DFT results

formula	symmetry	case	functional	remark	result	experimental value
orthorhombic Pd3Au2Zn	Cmmm	-	r2SCAN	-	C_abs/V of a small sphere in water (400–700 nm) 20 μm²/μm³; C_abs/V of a small sphere in water (700–1350 nm) 4.9 μm²/μm³	-
trigonal ordered MgTe0.5S0.5	P3m1	interstitial S	r²SCAN+rVV10 with HSE06 band edges	further charges may be stable	zero-phonon energy for hole capture at a centre of charge -1 1.31 eV; relaxation energy for hole capture in charge state -1 1.22 eV; ⟨ħω⟩ (h⁺ capture, initial q = -1) 14 meV; HR factor S, lower limit (h⁺ capture, charge state -1) 86.1; classical energy barrier for hole capture by multiphonon emission at charge -1 0.00 eV	-
Fm-3m Al(110) on I4/mmm Ca4Bi2O(001), fit 2	-	-	r²SCAN+rVV10	-	closest atomic contact across the interface 2.90 angstrom; interfacial dipole 0.875 eV	-
Ga5AlN5As	P3	In substituting for Ga (site 3 of 3), 6.67% In	TASK	-	median energy of optical transitions 7.582 eV	-
cubic Ba2Si	Fm-3m	-	r2SCAN	without LO-TO splitting	highest-frequency Γ mode without LO–TO splitting 166 cm^-1	-
rhombohedral Rh4Fe	R-3m	at p = 4 GPa	r2SCAN	-	near-Fermi-level density of states (DOS, window half-width ≈ 0.2 eV) 1.199 states/eV per atom; spin polarization near the Fermi level -12.78 %; largest on-site spin moment 3.090 μB	-
monoclinic MoWSb3	Cm	-	SOGGA11	-	near-Fermi-level density of states (DOS, window half-width ≈ 0.2 eV) 0.439 states/eV per atom	-
orthorhombic Y5PtIn2	Pbam	-	r2SCAN	-	Y–Pt nearest-neighbor distance 2.82 angstrom; Y–In nearest-neighbor distance 3.19 angstrom	-
γ′-Fe4N	Pm-3m	-	r2SCAN	-	enthalpy of formation -0.1 eV atom⁻¹	formation enthalpy = -10.9 kJ/mol (at 298 K)
rhombohedral DyCd2SbO6	R3	-	r2SCAN	-	enthalpy of formation -2.1 eV atom⁻¹	-
monoclinic C4H9NO	P21/c	-	r²SCAN+rVV10	-	B_0 13 GPa	-
orthorhombic Na2Mg2RuH8	Pbam	p-type conduction	HSE06 with spin–orbit coupling	-	Seebeck coefficient S at T = 600 K and doping concentration 1e+18 cm⁻³ 744 μV K⁻¹; Seebeck coefficient S at T = 600 K and doping concentration 1e+19 cm⁻³ 545 μV K⁻¹; Seebeck coefficient S at T = 600 K and doping concentration 1e+20 cm⁻³ 347 μV K⁻¹; Seebeck coefficient S at T = 600 K and doping concentration 1e+21 cm⁻³ 152 μV K⁻¹	-
hexagonal ordered Ba0.125Sr0.125Ca0.75	P-6m2	-	r2SCAN	-	cohesive energy per atom 2.01 eV atom⁻¹; density 2.03 g/cc	-
orthorhombic RbTi3NbO9	Pmn21	-	r2SCAN	-	hole effective mass along [100] 3.2 m0; hole eff. mass (b direction) 45 m0	-
tetragonal Ni3RhPt4	I4/mmm	-	r2SCAN	-	spectral extent of optical hyperbolicity 0.00 eV; avg. Im ε_inter for λ from 800 to 2500 nm 64	-
tetragonal CoMnCrO4	P4122	at 300 kelvin	r²SCAN+U	-	frequency at which the normalised accumulated lattice thermal conductivity for 100 nm crystallites reaches 50% 115 cm^-1; frequency at which the normalised accumulated lattice thermal conductivity for 100 nm crystallites reaches 90% 291 cm^-1	-
monoclinic C13H17N3O	Cc	-	r²SCAN+rVV10	-	principal EFG component V_zz at the O site -23.9 ×10²¹ V/m²; quadrupole asymmetry parameter for oxygen 0.90; absolute value of eQV_zz/h at the oxygen nucleus 14.8 MHz; position of the highest-frequency peak in the oxygen NQR spectrum 3.97 MHz	-
NaInCl4	I-4	-	WC	-	calculated band gap E_g 3.7 eV	-
Ba3Bi2(PO4)4	C2/c	-	r2SCAN	-	DOS effective mass m_d* of the conduction band 7.0 m0; N_c at 300 K 4.6e+20 cm⁻³; gap to the next-higher conduction band 0.01 eV; effective hole mass 26 m0; hole DOS mass m_dh 18 m0; effective density of states for holes at T = 300 K 1.8e+21 cm⁻³	-
TiTaAl6	P4/mmm	-	PBEsol	-	average volume per atom 16 Å^3/atom	-
tetragonal BaSrAg2Se2F2	P4mm	-	r²SCAN shifted to the HSE06 gap	-	calculated onset energy in excess of the band gap E_g 0.03 eV; E_onset (direct absorption, α = 10/μm) 3.61 eV; direct absorption coefficient at 589 nm 0.00 per μm; limiting efficiency of a 0.5-micrometre-thick solar cell based on the direct absorption spectrum 18.5 %	-
cubic Bi2Ta3Te5	I-43m	temperature: 600, bands: hse06, carriers: holes, doping: 19	perturbation theory (r²SCAN)	-	optical dielectric constant (AMSET input) 22.7	-
Ba2GaRuO6	Fm-3m	-	r2SCAN	-	B_0 168 GPa	-
hexagonal SiP2O7	P63/m	-	r2SCAN	-	enthalpy of formation -2.5 eV atom⁻¹	-
triclinic CsAuBr6	P-1	-	r²SCAN+rVV10	-	CBM effective mass 1.30 m0	-
Sr2MgCu2Zn	Ibam	-	r2SCAN	-	ħω_p (intraband, unscreened) 4.24 eV; minimum unscreened plasma energy over polarizations 2.77 eV; position of the lowest plasmon resonance 10.30 eV; plasmonic quality factor −ε_1/ε_2 at 633 nm 0.80; opaque-surface solar absorptance α_sol 28 %; daylight transmission at 10 nm thickness 36 %	-
SiSSe	I212121	-	r2SCAN	-	G_H 19.71 GPa; Hill Young's modulus E_H 47.68 GPa; polycrystalline Poisson's ratio ν (Hill average) 0.209; longitudinal wave velocity of the polycrystalline aggregate 4.121 km s⁻¹; isotropic aggregate V_S 2.498 km s⁻¹	-
HfAs2S2	P-3m1	-	r²SCAN+rVV10	without scattering by electrons	a-axis lattice thermal conductivity at 300 K (r2SCAN, phonon BTE) 31.72 W/(m K); lattice contribution to the thermal conductivity along b at 300 K (Boltzmann transport, r2SCAN meta-GGA) 31.72 W/(m K); κ_ph ∥ c (300 K, BTE, r2SCAN) 1.39 W/(m K); isotopically pure average lattice thermal conductivity at 300 K (r2SCAN, BTE) 21.68 W/(m K); lattice thermal conductivity along the most conductive direction at 300 K (dispersion-corrected r2SCAN) 31.7 W/(m K)	-
C7H10BrNO4S	P-1	-	HSE06	-	calculated band gap E_g 5.0 eV	-
monoclinic PtGeF6	C2/m	-	r²SCAN+rVV10	-	elastic shear modulus 17.9 GPa; elastic modulus 46.8 GPa; negative ratio of transverse to axial strain 0.31; density 6.22 g/cc; hydrostatic bulk modulus 33.5 GPa; universal anisotropy index (5G_V/G_R + K_V/K_R − 6) 4.1	-
tetragonal Ag2Cu2TiS4	I-42m	electrons as charge carriers	r²SCAN with spin–orbit coupling	-	Seebeck coefficient S at T = 900 K and doping concentration 1e+18 cm⁻³ -825 μV K⁻¹; Seebeck coefficient S at T = 900 K and doping concentration 1e+19 cm⁻³ -628 μV K⁻¹; Seebeck coefficient S at T = 900 K and doping concentration 1e+20 cm⁻³ -430 μV K⁻¹; Seebeck coefficient S at T = 900 K and doping concentration 1e+21 cm⁻³ -238 μV K⁻¹	-
cubic NaAg3VSe4	P-43m	-	r²SCAN with spin–orbit coupling	-	Ag orbital moment for magnetization along the a axis 0.002 μB; V orbital moment for magnetization along the a axis -0.028 μB	-